DFT results

crystal & symmetry & functional & remark & magnetic moment [μB/atom] & observed \\
\hline
ClKS2Sb2Sr2Y2Zr & No. 129 & r2SCAN & - & 0.00 & - \\
Tl3MgPu2S6 & C2/m & r2SCAN+rVV10 & - & 0.75 & - \\
Al2C3N6 & No. 167 & r2SCAN & - & 0.00 & - \\
CoMg2O6W & No. 14 & r2SCAN+U & - & 0.00 & - \\
Ni4Au5 & I4/mmm & WC & - & 0.15 & - \\
B8Ta3 & No. 69 & r2SCAN & - & 0.00 & - \\
Co3O4 & No. 227 & r2SCAN+U & - & 0.00 & - \\
NaFeO2 & Pna21 & rev-vdW-DF2 & in its own antiferromagnetic order & 0.00 & NaFeO2 (R-3m): saturation moment per atom = 1.25 μB (in a saturating field, pulsed-field magnetization to 25 T) \\
AlCuN4Si2 & No. 7 & r2SCAN & - & 0.00 & - \\
Pb3HfO8 & P2/c & r2SCAN & - & 0.00 & - \\
Cu3Hf5 & No. 123 & r2SCAN & - & 0.05 & - \\
B6F6N6NiTi & No. 147 & r2SCAN+rVV10 & the magnetic order is undecided & 0.10 & - \\
C3Sc4 & No. 220 & r2SCAN & - & 0.00 & - \\
A15 Fe & Pm-3n & WC & - & 2.26 & Fe (α, bcc): saturation moment per atom = 2.2 μB (low temperature) \\
Ba8Bi15O48V & No. 149 & r2SCAN & - & 0.00 & - \\
NaBiCoF6 & P-31c & r2SCAN+U & - & 0.00 & - \\
Cs3Ti2Br9 & Cmc21 & r2SCAN+U+rVV10 & - & 0.14 & - \\
CoScSn & No. 63 & r2SCAN & - & 0.00 & - \\
BLa3NiSe7 & No. 173 & r2SCAN & - & 0.00 & - \\
C2MoOs5Re2 & No. 187 & r2SCAN & - & 0.00 & - \\
Mo8O48Rb8Sb6TeW & No. 5 & HSEsol & - & 0.03 & - \\
TlNbI3BrCl2 & P1 & vdW-DF-cx & - & 0.00 & - \\
FrIrO6Te & No. 74 & r2SCAN & - & 0.00 & - \\
thiospinel FeLu2S4 & - & r2SCAN & - & 0.00 & - \\
N5Ta2V & No. 63 & r2SCAN & - & 0.00 & - \\
Ag4Fe2SSe7Sn2 & No. 6 & HSE06 & - & 0.00 & - \\
Sr2Pb2Cu2RuO8Cl & P4/mmm & r2SCAN & - & 0.00 & - \\
1T-MnSe2 & No. 164 & r2SCAN+rVV10 & - & 1.01 & MnSe2 (P-3m1): saturation moment per atom = 1.3 μB (monolayer, film, approximate, MBE-grown on GaSe-seeded GaAs) \\
LaBiO3 & P4/nmm & r2SCAN+U & - & 0.00 & - \\
Mn3Ni20P6 & Fm-3m & r2SCAN & - & 0.51 & - \\
CrLiTe2 & No. 187 & r2SCAN & - & 0.00 & - \\
Ag2La3Zn & No. 123 & r2SCAN & - & 0.00 & - \\